Computed values

Formula & Space group & Case & Theory & Result & measured \\
\hline
Pd & Fm-3m & - & DFT (PBEsol) & direction-averaged CLTE at room temperature 10.30 ppm/°C; Grüneisen constant γ at room temperature 2.209; C$_{p}$ at room temperature 25.60 J/(mol K); entropy (298.15 K) 35.88 J/(mol K) & linear thermal expansion coefficient = 11.8 10⁻⁶/K (298 K, CRC Handbook value), Grüneisen parameter = 2.23 (fcc, 298 K, from expansion, compressibility and heat capacity), heat capacity = 6.21 cal/(mol K) (fcc), standard entropy = 37.6 J/(mol K) (298.15 K, evaluated compilation) \\
LaPt$_{2}$CdIn & I$\bar{4}$m2 & element: La & PBEsol, harmonic & ω$_{upper}$/ω$_{lower}$ for the first phonon band gap (PBEsol, 1 if none) 1; zero-point vibrational energy calculated with PBEsol 18.3 meV atom⁻¹; vibrational entropy at 298 K (PBEsol) 233.0 J/(mol K); mean vibration frequency ⟨ω⟩ of lanthanum atoms with the PBEsol functional 81 cm-1; average force constant of the La atoms from DFT-PBEsol 57 N/m; one-dimensional root mean square displacement of lanthanum atoms at 0 K (PBEsol) 0.0401 Å & - \\
Al & Fm-3m & - & DFT (PBE) & direction-averaged CLTE at room temperature 20.79 ppm/°C; Grüneisen constant γ at room temperature 2.105; C$_{p}$ at room temperature 24.01 J/(mol K); entropy (298.15 K) 27.47 J/(mol K) & linear thermal expansion coefficient = 23.5 10⁻⁶/K (99.8% purity), Grüneisen parameter = 2.22 (298 K, from compiled expansion), heat capacity = 24.3 J/(mol K) (at STP), standard entropy = 28.3 J/(mol K) (298.15 K) \\
LuNi$_{4}$P$_{2}$ & P4$_{2}$/mnm & - & PET-MAD, harmonic (on a structure that the potential relaxed and DFT didn't) & ω$_{upper}$/ω$_{lower}$ of the lowest phonon gap (MLIP, 1 if none) 1.18; zero-point energy from a machine-learned potential 36.8 meV atom⁻¹; vibrational entropy at 298 K from a machine-learning potential 208.6 J/(mol K); harmonic heat capacity at 298 K by a learned potential 160.3 J/(mol K) & - \\
Ba$_{2}$SrI$_{6}$ & I4/mmm & - & r²SCAN+rVV10, harmonic, at constant volume & r²SCAN-calculated harmonic lattice heat capacity C$_{v}$ at 298 K 222.3 J/(mol K) & - \\
ε-hafnium dihydride (HfH2) & I4/mmm & - & PET-OMAD-S (machine-learned potential) & direction-averaged CLTE at room temperature 5.732 ppm/°C; Grüneisen constant γ at room temperature 1.342; C$_{p}$ at room temperature 30.27 J/(mol K); entropy (298.15 K) 42.06 J/(mol K) & - \\
platinum (Pt) & - & - & DFT (PBEsol) & direction-averaged CLTE at room temperature 8.160 ppm/°C; Grüneisen constant γ at room temperature 2.557; C$_{p}$ at room temperature 25.76 J/(mol K); entropy (298.15 K) 40.63 J/(mol K) & linear thermal expansion coefficient = 9 10⁻⁶/K (fcc, 293 K), Grüneisen parameter = 2.54 (fcc), heat capacity = 25.9 J/(mol K) (fcc, 293 K), standard entropy = 10 cal/(mol K) (fcc) \\
SrZnSbF & P4/nmm & - & DFT (PBEsol) & lowest Γ-point phonon frequency excluding acoustic modes (imaginary reported as negative) 42.42 cm-1; direction-averaged CLTE at room temperature 17.44 ppm/°C; Grüneisen constant γ at room temperature 1.389; C$_{p}$ at room temperature 97.28 J/(mol K); entropy (298.15 K) 152.04 J/(mol K) & - \\